In experiments on LaNbO4 (monoclinic, C2/c), the density is 5.906 g/cm³ (powder, X-ray density, XRD unit cell).
Task: estimate the r²SCAN result for LaNbO4 (space group P21).
Answer: crystallographic density Dx 5.96 g/cm^3, decomposition energy ΔEd (compound minus competing phases) 31 meV/atom and cohesive energy per atom 7.01 eV/atom

Task: estimate the HSE result for KLi₃TiSe₄ (space group #160).
Answer: theoretical bandgap 3.3 eV

Task: estimate the r2SCAN+rVV10 result for KNaMg2H3F3 (space group R-3m).
Answer: V/N 12 Å3/atom

Task: estimate the r²SCAN result for WNbCSi (space group #156).
Answer: average DOS within approximately ±0.2 eV of the Fermi level 0.638 states/eV per atom, mean Fermi speed 3.019 10⁵ m/s, isotropically averaged Drude plasma energy 3.853 eV, free-carrier plasma energy in the ab plane 3.742 eV, Drude plasma energy ħω_p along the c axis 4.067 eV and direction-averaged ρλ 12.13 10⁻¹⁶ Ω m²

Q: What does PBE+D3(BJ) give for an ultrathin sheet of PbTiCl₃I₃ (space group #143) (number of layers: 1)?
A: The cleavage energy Ecl is 0.2 J m⁻².

Task: estimate the GGA-PBEsol result for RbInTe₂ (space group #140).
Answer: V/N 35 Å3/atom

Q: What does r²SCAN give for Li (space group Im-3m) (-0.8% biaxial strain in the (001) plane)?
A: The basal-plane ρλ is 9.679 10⁻¹⁶ Ω m², the bulk resistivity × MFP, c direction is 9.696 10⁻¹⁶ Ω m², the strain energy per atom is -0.126 meV/atom and the mean in-plane normal stress in the tension-positive convention is 0.057 GPa.

Task: estimate the GGA-PBEsol result for tetragonal CrB (remark: without LO-TO splitting).
Answer: maximum zone-center phonon frequency (no LO-TO splitting) 840 cm-1

Task: estimate the r²SCAN result for Ba8Ge (space group Fm-3m).
Answer: width of the transparency window above the lowest plasmon 0.00 eV, width of the photon-energy interval showing hyperbolic behaviour 0.00 eV, chroma in the L*a*b* color space 8, CIE 1976 lightness (L*) 76, red–green coordinate a* -5 and b* (yellowness/blueness) -6

Q: What does PET-MAD-S 1.6 (machine-learned potential) give for GaBAs2 (space group P-4m2) (+1% biaxial strain in the (001) plane)?
A: The strain energy per atom is 2.054 meV/atom and the mean in-plane normal stress in the tension-positive convention is 1.806 GPa.

Q: What does GGA-PBEsol give for RbCaSb (space group #129)?
A: The formation energy is -0.8 eV/atom.

Experimentally, BaS (Fm-3m) has a band gap of 3.78 eV.
Q: What does GW (G0W0 from PBE) give for NaCl-type BaS?
A: The theoretical bandgap is 3.5 eV.

Q: What does rev-vdW-DF2 give for ZnSnO₂ (space group #129) (at a pressure of 8 GPa)?
A: The relative volume variation is -9.960 %.

Q: What does r2SCAN+rVV10 give for CsCaAs (space group #129)?
A: The crystallographic density Dx is 3.78 g/cm^3, the decomposition energy ΔEd (compound minus competing phases) is -107 meV/atom and the cohesive energy per atom is 3.10 eV/atom.

Task: estimate the r²SCAN result for Na₂EuScO₄ (space group #8).
Answer: formation energy -2.8 eV/atom

Q: What does LDA give for CdAs₂O₆ (space group #162) (remark: doubtful)?
A: The hole conductivity effective mass (directional harmonic mean) is 1.015 mₑ.

Task: estimate the GGA-PBE result for CaNiBeN (space group #129).
Answer: V/N 13 Å3/atom

Task: estimate the GGA-PBE result for LaCoBN (space group #129).
Answer: net spin moment 0.0 μB/atom

Q: What does strained cells' levels (r2SCAN, without spin-orbit coupling) give for Li₆MgO₄ (space group #137) (temperature: 300, bands: hse06, carriers: holes, doping: 19)?
A: The valence-band deformation potential is 2.9 eV.

Q: What does PBE+D3(BJ) give for HfSSe (space group R3m) (remark: doubtful: the gap is so narrow that the bands may be crossed or inverted)?
A: The theoretical smallest direct gap is 1.040 eV.

Task: estimate the r2SCAN+rVV10 result for Ba₂HfS₄ (space group #139).
Answer: crystallographic density Dx 5.06 g/cm^3, decomposition energy ΔEd (compound minus competing phases) -10 meV/atom and cohesive energy per atom 5.61 eV/atom

Task: estimate the PBE+D3 result for CuAu-ordered GaP₀.₅As₀.₅ (space group #115) ((001) biaxial strain, ε = +1.5%).
Answer: strain energy per atom 3.542 meV/atom and mean in-plane normal stress in the tension-positive convention 1.704 GPa

Experiment gives BeAl2O4 (Pnma) a band gap of 9.0 eV (single crystal, 300 K, estimate from VUV reflection and luminescence excitation spectra).
Q: What does HSE give for olivine-type BeAl₂O₄?
A: The theoretical Eg (direct) is 8.33 eV.

Q: What does r2SCAN+U give for Ca3Mn4Sc2O11 (space group C2/m)?
A: The net spin moment is 0.0 μB/atom.